Simulation summary

CoCuSi₄ (cobalt copper silicide) (space group R-3m, rhombohedral) was studied in DFT-PBEsol, where its volume per atom equals 13.3 Å³ per atom.
AgScSe₂ (silver scandium selenide) (space group R3m, rhombohedral) was studied in r2SCAN+rVV10, where its volume per atom equals 23.4 Å³ per atom.
Within DFT-PBEsol, TiVC₂ (titanium vanadium carbide) (space group P4/mmm, tetragonal) is found to have a volume per atom of 9.3 Å³ per atom.
Hf₃Hg₂B₄ (hafnium mercury boride) (space group P-3m1, trigonal) was studied in DFT (LDA), where its volume per atom equals 13.0 Å³ per atom.
Within DFT-PBE, TiO (titanium oxide) (space group P-6m2, hexagonal) is found to have a volume per atom of 9.8 Å³ per atom. Experiment gives TiO (Fm-3m) a volume of 9.11 Å³/atom (diffraction).
the Au-Cd compound AuCd (space group P6₃/mmc, hexagonal) was studied in DFT (r2SCAN), where its volume per atom equals 22.2 Å³ per atom. When AuCd (Pm-3m) is measured, the volume is 18.30 Å³/atom (diffraction).
Within DFT-PBEsol, zinc blende PbS is found to have a volume per atom of 34.9 Å³ per atom. In the lab, PbS (Fm-3m) shows a volume of 26.06 Å³/atom (250 K, diffraction).
Within DFT (LDA), NiSi₃P₄ (space group I-42m, tetragonal) (-1.5% biaxial strain in the (001) plane) is found to have a volume per atom of 16.6 Å³ per atom. When unstrained NiSi3P4 (I-42m) is measured, the volume is 17.22 Å³/atom (diffraction).
Within r2SCAN+U, Cs₂CeCuF₆ (cesium cerium copper fluoride) (space group Fm-3m, cubic) is found to have a volume per atom of 18.9 Å³ per atom.
β-LiAl (space group Fd-3m, cubic) (-1% uniaxial strain along [110]) was studied in DFT-PBEsol, where its volume per atom equals 15.7 Å³ per atom.
InCrBr₃ (indium chromium bromide) (space group C2/c, monoclinic) was studied in r2SCAN+rVV10, where its volume per atom equals 29.0 Å³ per atom.
PbS₂ (lead sulfide) (space group P4₂/mnm, tetragonal) was studied in DFT-PBEsol, where its volume per atom equals 26.1 Å³ per atom.
beta-cristobalite-type GeO₂ (space group I-42d, tetragonal) was studied in DFT-PBE, where its volume per atom equals 16.8 Å³ per atom. Experimentally, GeO2 (P42/mnm) has a volume of 9.23 Å³/atom (diffraction).
cubic perovskite CsCaF₃ (at 2 GPa) was studied in DFT-PBEsol, where its volume per atom equals 17.6 Å³ per atom.
rock salt CaS (space group Fm-3m, cubic) (at 3 GPa) was studied in DFT-PBEsol, where its volume per atom equals 21.4 Å³ per atom. Experiment gives CaS (Fm-3m) at ambient pressure a volume of 23.03 Å³/atom (diffraction).
Ce₃Ni₂B₂N₃ (space group I4/mmm, tetragonal) was studied in DFT (r2SCAN), where its volume per atom equals 12.9 Å³ per atom. When it is measured, the volume is 13.01 Å³/atom (diffraction).
YAgTe₂ (yttrium silver telluride) (space group P-42₁m, tetragonal) was studied in r2SCAN+rVV10, where its volume per atom equals 29.3 Å³ per atom.
Na4Ti11O24 (space group C2/m) was studied in DFT (r2SCAN), where its volume per atom equals 12.1 Å³ per atom.
GeSiO₄ (space group I4₁md, tetragonal) was studied in DFT (r2SCAN), where its volume per atom equals 8.5 Å³ per atom.
Zn₂ScSbO₆ (space group R3, rhombohedral) was studied in hybrid DFT (HSE06), where its volume per atom equals 11.1 Å³ per atom.
RbCu₄S₃ (rubidium copper sulfide) (space group P4/mmm, tetragonal) was studied in DFT (r2SCAN), where its volume per atom equals 17.9 Å³ per atom.
half-Heusler ScPdSb was studied in PET-OMat-S (machine-learned potential), where its volume per atom equals 21.6 Å³ per atom.
Y₂NCl₃ (space group C2/c, monoclinic) was studied in hybrid DFT (HSE06), where its volume per atom equals 21.9 Å³ per atom. As measured, Y2NCl3 (C2/m) has a volume of 21.86 Å³/atom (diffraction).
Within DFT-PBEsol, Na₂Te (sodium telluride) (space group Fm-3m, cubic) (-2% uniaxial strain along [001]) is found to have a volume per atom of 31.5 Å³ per atom. Experiment gives unstrained Na2Te (Fm-3m) a volume of 32.42 Å³/atom (diffraction).